Lu2AgCuTe4 (Cm) by hybrid DFT (HSE06) => computed smallest direct gap 1.52 eV
AuGaI4 (I-4, tetragonal) by hybrid DFT (HSE06) => computed smallest direct gap 2.97 eV, volumetric mass density 5.07 g/cm^3, energy above the lowest-energy combination of other phases 10 meV/atom
K3NaHfTe4 (Pnma, orthorhombic) by hybrid DFT (HSE06) => computed smallest direct gap 3.05 eV
RbLuI4 (P2/c, monoclinic) by HSEsol => computed smallest direct gap 4.42 eV, volumetric mass density 4.47 g/cm^3, energy above the lowest-energy combination of other phases 44 meV/atom
K2Sn(BO3)2 (R-3m, rhombohedral) by hybrid DFT (HSE06) => computed smallest direct gap 4.31 eV, computed band gap with SOC 4.31 eV
YSbO4 (P2/c, monoclinic) by hybrid DFT (HSE06) => computed smallest direct gap 4.61 eV, computed band gap with SOC 4.61 eV, volumetric mass density 5.99 g/cm^3, energy above the lowest-energy combination of other phases 24 meV/atom
NaWO2N (Pmc2_1, orthorhombic) by r2SCAN+rVV10 => computed smallest direct gap 1.70 eV
LiAlO2 (I-42d, tetragonal) by hybrid DFT (HSE06) => computed smallest direct gap 7.15 eV, volumetric mass density 2.72 g/cm^3, energy above the lowest-energy combination of other phases 24 meV/atom; vs observed: LiAlO2 (γ, P41212): density 2.55 g/cm³
RbBiMgMnO6 (P312, trigonal) by hybrid DFT (HSE06) => computed smallest direct gap 3.79 eV
CuB6S3 (P-1, triclinic), non-spin-polarized by DFT (PBE) => computed smallest direct gap 0.47 eV
Cs2CaTa2O7 (Fmm2) by hybrid DFT (HSE06) => computed smallest direct gap 4.57 eV
Ba(OH)Cl (Pnma) by hybrid DFT (HSE06) => computed smallest direct gap 6.65 eV
ordered Ga0.5Al0.5Se (P-3m1, trigonal) by HSE06+D3 => computed smallest direct gap 2.45 eV, volumetric mass density 4.46 g/cm^3, energy above the lowest-energy combination of other phases 52 meV/atom
BaNdO(BO3) (P-6m2, hexagonal) by hybrid DFT (HSE06) (remark: 4f levels left out) => computed smallest direct gap 4.79 eV
Li5ZrTaO7 (C2/m, monoclinic) by hybrid DFT (HSE06) => computed smallest direct gap 5.43 eV, volumetric mass density 5.06 g/cm^3
LiSmMnO4 (I4mm) by DFT (r2SCAN) (remark: 4f levels left out) => computed smallest direct gap 1.46 eV
RbAlSiTe4 (P4/nbm, tetragonal) by r2SCAN+rVV10 => computed smallest direct gap 1.30 eV
GaSiS (R-3m, rhombohedral) by hybrid DFT (HSE06) => computed smallest direct gap 1.87 eV
delafossite CuRhO2 (R-3m, rhombohedral) by hybrid DFT (HSE06) => computed smallest direct gap 3.01 eV
CdIn2SeS3 (Imm2, orthorhombic) by hybrid DFT (HSE06) => computed smallest direct gap 1.78 eV
Ru3Ga2Ge3 (P-1) by hybrid DFT (HSE06) => computed smallest direct gap 0.33 eV
Sc2(CN2)3 (C2/m, monoclinic) by hybrid DFT (HSE06) => computed smallest direct gap 4.37 eV
HgSiSe3 (P4_2/mnm, tetragonal) by r2SCAN+rVV10 => computed smallest direct gap 1.83 eV
KMgHF2 (P4/mmm, tetragonal) by hybrid DFT (HSE06) => computed smallest direct gap 7.37 eV
Na5Sb2H (R3m, rhombohedral) by DFT (r2SCAN) => computed smallest direct gap 1.24 eV
Tl3NbS4 (I-43m, cubic) by hybrid DFT (HSE06) => computed smallest direct gap 3.13 eV; vs observed: optical gap 2.5 eV (optical transmittance edge)
NaLiMg2F6 (R3) by DFT (PBEsol) => computed smallest direct gap 7.11 eV
SrFeAsH (P4/nmm, tetragonal) by hybrid DFT (HSE06) => computed smallest direct gap 1.24 eV
Tl3Bi2Br9 (P-3m1) by DFT (PBE) => computed smallest direct gap 2.59 eV
LiTm2PS2 (R3m, rhombohedral) by hybrid DFT (HSE06) (remark: 4f levels left out) => computed smallest direct gap 2.51 eV
AgCuSe (P212121) by hybrid DFT (HSE06) => computed smallest direct gap 0.75 eV
CuCrO2 (P6_3/mmc, hexagonal) by hybrid DFT (HSE06) => computed smallest direct gap 3.49 eV; vs observed: CuCrO2 (R-3m): smallest direct gap 3.24 eV (powder, 295 K, diffuse reflectance)